Simulation summary

1. orthorhombic Ba1 Cu1 Te3 Y1 (Cmcm, #63), at 300 K: r2SCAN+rVV10 κ_lat (a axis) 2.5 W/mK, κL,b 1.0 W/mK, c-axis phonon thermal conductivity kph 1.3 W/mK
2. orthorhombic S2 Se1 Te1 Zn4 (Amm2, #38): PBEsol hole effective mass mh* harmonically averaged over directions 0.264 m₀, polycrystalline shear modulus in the Voigt-Reuss-Hill approximation 29.44 GPa, E_VRH 76.85 GPa, Hill-averaged Poisson ratio 0.305, aggregate compressional wave velocity VP 4.578 km/s
3. monoclinic Li2 Pa1 Pb3 S6 (C2/m, #12): r²SCAN occupation n_6s per Pb atom 1.9, occupied Pb 6s band centre relative to the VBM -8.20 eV, occupation n_6p per Pb atom 1.5, occupation n_6d per Pa atom 2.4, occupation n_5f per Pa atom 1.9, occupied Pa 5f band centre relative to the VBM -1.25 eV
4. Ba2InAsS5 (Cmc21), electrons: HSE06+SOC thermopower S with 1e+18 carriers/cm³ at 300 K -567 μV K⁻¹, thermopower S with 1e+19 carriers/cm³ at 300 K -369 μV K⁻¹, thermopower S with 1e+20 carriers/cm³ at 300 K -181 μV K⁻¹, thermopower S with 1e+21 carriers/cm³ at 300 K -31 μV K⁻¹
5. tetragonal O4 Se1 Te1 (P42/m, #84): HSE06+D3 atomic volume 14.9 Å³/atom; vs lab value: O4 Se1 Te1 (P1): volume = 15.14 Å³/atom (diffraction)
6. (SrxCa1−x)2CuO3 (x = 0.1) (Immm, #71), randomly substituted solid solution: r²SCAN average magnitude of the local Cu spin moment (atomic spheres) 0.48 Bohr magnetons, average magnitude of the local O spin moment (atomic spheres) 0.05 Bohr magnetons
7. Ca3CuGe3 (C2/m): r²SCAN interband imaginary permittivity ε″ at 3 eV 15, interband imaginary permittivity ε″ at 5 eV 6.8
8. (110) orthorhombic Cr1 Nb1 V1 surface (Imma, #74), terminated by a half-occupied layer of VCr, with Nb beneath: r²SCAN displacement of surface vanadium atoms away from the middle of the slab -0.06 Å, displacement of surface chromium atoms away from the middle of the slab -0.04 Å
9. hexagonal Br3 Co1 H4 N1 (P63, #173): PBEsol density of states N(E) averaged over approximately EF ± 0.4 eV 0.423 states/eV per atom, spin polarisation in the vicinity of the Fermi level -63.65 %, highest spin moment of any atom 2.376 Bohr magnetons
10. tetragonal Cd2 S3 Se1 Sn2 (I4/mmm, #139): PBEsol density of states N(E) averaged over approximately EF ± 0.2 eV 0.191 states/eV per atom
11. (100) tetragonal Al1 Ga2 Ta1 surface (I4/mmm, #139), 3.8 Å film: HSE03 calculated band gap 0.00 eV
12. orthorhombic O4 Rb5 Sm1 (Pmmn, #59): r2SCAN+rVV10 mean atoms-in-molecules (AIM) charge on Rb 0.79 e, mean atoms-in-molecules (AIM) charge on Sm 1.93 e, mean atoms-in-molecules (AIM) charge on O -1.47 e
13. TlHSe (Pm): r2SCAN+rVV10 me* 0.35 m₀
14. orthorhombic C1 Te2 (Pbcn, #60), -1.6% biaxial strain in the (001) plane: HSE06+D3 atomic volume 37.8 Å³/atom
15. orthorhombic Al1 Pt3 Zn2 Zr3 (Amm2, #38): r²SCAN occupation n_4d per Zr atom 3.1, zirconium 4d band centre (filled states only, Fermi level at zero) -2.60 eV, occupation n_5d per Pt atom 9.0, platinum 5d band centre (filled states only, Fermi level at zero) -4.08 eV, occupation n_3d per Zn atom 9.9, zinc 3d band centre (filled states only, Fermi level at zero) -7.29 eV
16. tetragonal Ge1 Pd5 Ti1 (P4/mmm, #123): HSE06 calculated band gap 0.00 eV
17. melt-quenched amorphous In–As–Se (12 at.% In, 28 at.% As and 60 at.% Se): r2SCAN+rVV10 (remark: a learned potential made the glass; this method failed its lab check; its conductivities tend to be low) thermal conductivity at 600 K from Allen-Feldman theory 0.167 W/mK
18. orthorhombic Bi2 Pt1 Sr1 (Cmmm, #65): r2SCAN+rVV10 mean ε2 over 800–2500 nm (interband only, no Drude term) 29
19. monoclinic Br6 Cu1 In1 Na1 (C2, #5): r2SCAN+rVV10 magnetic moment 0.00 μ_B/atom
20. tetragonal Bi2 Cl1 Dy1 O4 (P4/mmm, #123), holes: HSE06 thermopower S with 1e+18 carriers/cm³ at 300 K 563 μV K⁻¹, thermopower S with 1e+19 carriers/cm³ at 300 K 366 μV K⁻¹, thermopower S with 1e+20 carriers/cm³ at 300 K 180 μV K⁻¹, thermopower S with 1e+21 carriers/cm³ at 300 K 65 μV K⁻¹
21. Pnma Ni3B(010) on R-3m MgAl2Se4(0001): r2SCAN+rVV10 (remark: this method failed a lab check: work of separation) interface separation energy 1.09 J/m2
22. monoclinic Ge2 Rh3 Zr1 (P21/m, #11), double counting: fixed, bands: pbesol, kelvin: 600: PBEsol+DMFT at 600 K with a fixed double counting smaller of the magnetic-ion shares of the valence and conduction band edge states in DMFT, taken as 0 when no gap exists or a wide band sets it 0.00 %
23. Ba2CoWO6 (Fm-3m): r2SCAN+U occupation n_5p per Ba atom 5.9, occupied Ba 5p band centre relative to the VBM -10.75 eV, occupation n_3d per Co atom 7.2, occupied Co 3d band centre relative to the VBM -2.58 eV, occupation n_5d per W atom 3.1, occupied W 5d band centre relative to the VBM -4.41 eV
24. Sr2Ge(100) on top of InSe(0001) (P63/mmc): r2SCAN+rVV10 interface separation energy 0.54 J/m2, minimum atom–atom distance between film and substrate 3.11 Å, interface dipole potential -1.92 eV